formula & symmetry & case & functional & remark & result & lab value \\
\hline
yttrium nickel platinum arsenide Y$_2$Ni$_3$PtAs$_4$ & P-4m2, tetragonal & - & r²SCAN & - & Fermi-level DOS including spin-orbit effects 0.41 per eV per atom & - \\
hafnium vanadium selenide HfVSe$_4$ & P-3m1, trigonal & (2+2) SL & rev-vdW-DF2 & - & volume per atom 22.3 A^3/atom & - \\
K4EuP2S8 & Ibam & - & r2SCAN+rVV10 & - & n-type DOS effective mass 6.0 mₑ; conduction-band effective DOS at 300 K 3.7e+20 cm⁻³; gap to the next-higher conduction band in the same spin channel 0.00 eV; energy distance to the bottom of the conduction band of opposite spin 0.02 eV; hole density-of-states effective mass 18 mₑ; effective valence band density of states (300 K) 1.9e+21 cm⁻³ & - \\
Na$_2$PdP$_2$O$_7$ & C2/c, monoclinic & O monovacancy ($\mathrm{V_{O}}$), Wyckoff site 8f, x = 0.11, y = 0.22, z = 0.01, optimal growth conditions for forming this defect & r2SCAN with HSE06 band edges & further charges may be stable & defect formation energy at the valence band maximum (q = 0) 1.96 eV & - \\
titanium tin antimonide Ti$_{10}$Sn$_3$Sb$_3$ & P-62m, hexagonal & - & r²SCAN & - & ρλ product along the least favorable axis 58.2 ×10⁻¹⁶ Ω m²; transport spin polarization -11 % & - \\
karrooite (MgTi$_2$O$_5$) & Cmcm, orthorhombic & -1.6% isotropic strain within the (010) plane & PET-OMAD-S (machine-learned potential) & - & volume per atom 11.1 A^3/atom & unstrained MgTi2O5 (Cmcm): volume 11.37 Å³/atom (diffraction) \\
lanthanum aluminum chromium sulfide La$_3$AlCrS$_7$ & P6$_3$, hexagonal & - & r²SCAN & - & electric field gradient V$_{zz}$ at La 11.4 ×10²¹ V/m²; η of the EFG at La 0.76; size of the La NMR quadrupolar coupling C$_Q$ 56.8 MHz; frequency of the uppermost La NQR line 11.4 MHz; electric field gradient V$_{zz}$ at Al -0.50 ×10²¹ V/m²; η of the EFG at Al 0.00 & - \\
zinc oxide ZnO & P6$_3$mc, hexagonal & - & r²SCAN & - & first-order pressure coefficient of the electronic gap 9.5 meV/GPa; calculated band gap volume deformation potential -1.43 eV; calculated direct-gap volume deformation potential a$_V$ -1.43 eV; bulk modulus B 150 GPa & ZnO (wurtzite, P63mc): pressure slope of the gap 24.7 meV/GPa (6 K, A valence band), bulk modulus 142.4 GPa \\
La-Co compound La$_2$Co$_3$ & Cmce, orthorhombic & - & r²SCAN & - & optical dielectric constant (real part, 633 nm) 2.2; imaginary dielectric function ε$_2$(633 nm) 28 & - \\
BaCuScTe$_2$Se & Cmcm, orthorhombic & N replacing Se ($\mathrm{N_{Se}}$), at the chemical potential limit most favorable to the defect & r2SCAN+rVV10 with HSE06 band edges & - & midgap formation energy 1.99 eV & - \\
Cu$_6$GeWSe$_8$ & P6$_3$mc, hexagonal & - & r²SCAN & - & ab-plane hole mass 1.4 mₑ; hole effective mass along the c axis 1.3 mₑ & - \\
copper antimonide CuSb$_3$ & R-3m, rhombohedral & - & r2SCAN+rVV10 & - & mass density 7.50 g/cm3; energy above the convex hull of competing phases 123 meV/atom; cohesive energy per atom 3.01 eV per atom; total density of states (TDOS) at E$_F$ 0.46 per eV per atom & - \\